Calculated properties

We ran PET-MAD-S 1.6+D3(BJ) (machine-learned potential) on chalcopyrite silver aluminium telluride (+1.5% biaxial strain in the (100) plane) and found that its elastic strain energy is 1.835 meV per atom and its direction-averaged in-plane stress σ$_{ip}$ (positive for tension) is 0.658 GPa.

When LaRh6SiAs3 (P-6m2) is calculated with r²SCAN, the mean Bader basin volume V$_{Bader}$ of La is 19.2 Å^3, the mean Bader basin volume V$_{Bader}$ of Rh is 16.0 Å^3, the mean Bader basin volume V$_{Bader}$ of Si is 9.9 Å^3 and the mean Bader basin volume V$_{Bader}$ of As is 15.5 Å^3.

We ran OFR2 on Ti$_2$Pt$_3$S$_3$Se$_7$ (P3m1, no. 156) (at 2 GPa) and found that its electronic density of states near the Fermi level (within about 0.4 eV) is 0.278 states/eV per atom.

When RbAu$_2$As (Cmcm, no. 63) is calculated with r²SCAN, the E$_g$ (r2SCAN, no SOC) is 0.97 eV.

We ran PBE+D3, Reuss's bound, as under hydrostatic pressure on paraelectric CDP and found that its bulk modulus is 22 GPa.

When Mg$_2$NiRhSb$_2$ (Ibam, no. 72) is calculated with r²SCAN, the imaginary part of the interband dielectric function at 3 eV is 9.8 and the imaginary part of the interband dielectric function at 5 eV is 7.4.

When La$_8$Ru$_2$Ir$_3$ (C2/m, no. 12) is calculated with r²SCAN, the DOS at the Fermi level (SOC included) is 0.54 per eV per atom and the cohesive energy including spin-orbit coupling is 5.27 eV/atom.

We ran r²SCAN on NiCu (P$\bar{3}$m1, no. 164) and found that its electronic DOS at the Fermi energy is 0.88 per eV per atom.

As measured, ZnGa2O4 (Fd-3m) has a = 8.333 Å (powder, X-ray diffraction). When cubic spinel zinc gallate is calculated with r²SCAN, the lattice parameter a is 8.337 Å.

We ran r²SCAN on CsCl-type nickel monosilicide and found that its partial DOS of Ni 3d states at E$_F$ per eV and Ni atom is 0.14 and its partial DOS of Si 3p states at E$_F$ per eV and Si atom is 0.12.

We ran r²SCAN on Ta$_2$CrMn$_3$ (R$\bar{3}$m, no. 166) and found that its stiffness matrix element C$_{11}$ is 343 GPa, its stiffness matrix element C$_{12}$ is 66.6 GPa, its stiffness matrix element C$_{13}$ is 81.3 GPa, its stiffness matrix element C$_{33}$ is 317 GPa, its stiffness matrix element C$_{44}$ is 105 GPa and its stiffness matrix element C$_{14}$ is 6.2 GPa.

When NiCuAl (Cmcm, no. 63) is calculated with r²SCAN, the bulk modulus is 170 GPa.

When BaPd$_3$Bi (Imma, no. 74) is calculated with r²SCAN+rVV10, the σ$_{abs}$/V for a small spherical nanoparticle in water at λ = 400–700 nm is 21 μm²/μm³ and the σ$_{abs}$/V for a small spherical nanoparticle in water at λ = 700–1350 nm is 6.4 μm²/μm³.

We ran r²SCAN on La$_4$Rh$_7$Ga$_6$ (Im$\bar{3}$m, no. 229) and found that its electronic DOS at the Fermi energy is 0.50 per eV per atom.

When holes in Ca$_3$SnH$_2$ (Cmcm, no. 63) is calculated with r²SCAN + spin-orbit coupling (remark: The undoped crystal's own electrons and holes change the coefficient by 10 μV/K or more up to 10¹⁹ per cm³ at 600 K and up to 10²⁰ at 900 K, and the second set's often at heavier doping and lower temperature too. Those values, of which some even have their sign reversed, hang on the gap, and on giving electrons and holes the same relaxation time. r2SCAN usually makes a gap too narrow. HSE06 gives these bands a gap of 0.51 eV), the maximum S²σ/τ at 300 K is 8.3 ×10¹⁰ W/(m K² s), the maximum S²σ/τ at 600 K is 21 ×10¹⁰ W/(m K² s) and the maximum S²σ/τ at 900 K is 31 ×10¹⁰ W/(m K² s).

We ran LDA on B2 cobalt aluminide (+3% biaxial strain in the (111) plane) and found that its electronic density of states near the Fermi level (within about 0.2 eV) is 0.523 states/eV per atom, its mean carrier speed at the Fermi energy is 2.987 10⁵ m/s, its elastic strain energy is 27.57 meV per atom and its direction-averaged in-plane stress σ$_{ip}$ (positive for tension) is 12.63 GPa.

We ran r²SCAN on Ga$_2$Al$_3$P$_3$As$_2$ (Imm2, no. 44) (at 3 GPa) and found that its volume per atom is 20.6 Å³ per atom.

We ran r²SCAN on a (1 1 0)-oriented MgGa$_2$SiAs$_4$ surface (I$\bar{4}$2m, no. 121) (As termination above 2 Ga, from the bulk band edges) and found that its surface ionization potential (IP) is 5.44 eV.

We ran r²SCAN on Sr2CaZn6 (P6/mmm) and found that its magnitude of e²qQ/h at the Ca site is 0.405 MHz, its frequency of the uppermost Ca NQR line is 0.087 MHz, its electric field gradient V$_{zz}$ at Zn is 6.79 ×10²¹ V/m², its asymmetry parameter η of the Zn EFG tensor is 0.09, its magnitude of e²qQ/h at the Zn site is 20.0 MHz and its frequency of the uppermost Zn NQR line is 6.00 MHz.

When TlAgCaF6 (P42nm) is calculated with r²SCAN + spin-orbit coupling, the valence-band spin splitting is 6 meV and the conduction-band spin splitting is 0.00 meV.

When KHg$_2$CoO$_4$ (I222, no. 23) is calculated with r²SCAN+U, the Co atomic magnetic moment μ(Co) is 2.83 μ_B and the O atomic magnetic moment μ(O) is 0.19 μ_B.

We ran r²SCAN on Sr$_3$B$_2$S$_6$ (C2/c, no. 15) and found that its stiffness matrix element C$_{11}$ is 62.1 GPa, its stiffness matrix element C$_{12}$ is 23.9 GPa, its stiffness matrix element C$_{13}$ is 28.2 GPa, its stiffness matrix element C$_{22}$ is 79.8 GPa, its stiffness matrix element C$_{23}$ is 23.7 GPa and its stiffness matrix element C$_{33}$ is 61.3 GPa.

We ran r²SCAN+rVV10 on CsLiLa$_2$Te$_4$ (Cmcm, no. 63) and found that its magnitude of e²qQ/h at the Li site is 0.051 MHz, its frequency of the uppermost Li NQR line is 0.026 MHz, its electric field gradient V$_{zz}$ at La is -2.15 ×10²¹ V/m², its asymmetry parameter η of the La EFG tensor is 0.89, its magnitude of e²qQ/h at the La site is 10.7 MHz and its frequency of the uppermost La NQR line is 2.10 MHz.

When a F vacancy defect in Na2UF8 (I4/mmm) (in the growth environment that most promotes this defect) is calculated with r²SCAN with HSE06 band edges, the formation energy in the +1 charge state with the Fermi level at the valence band maximum is -2.68 eV and the formation energy in the 0 charge state with the Fermi level at the valence band maximum is 0.52 eV.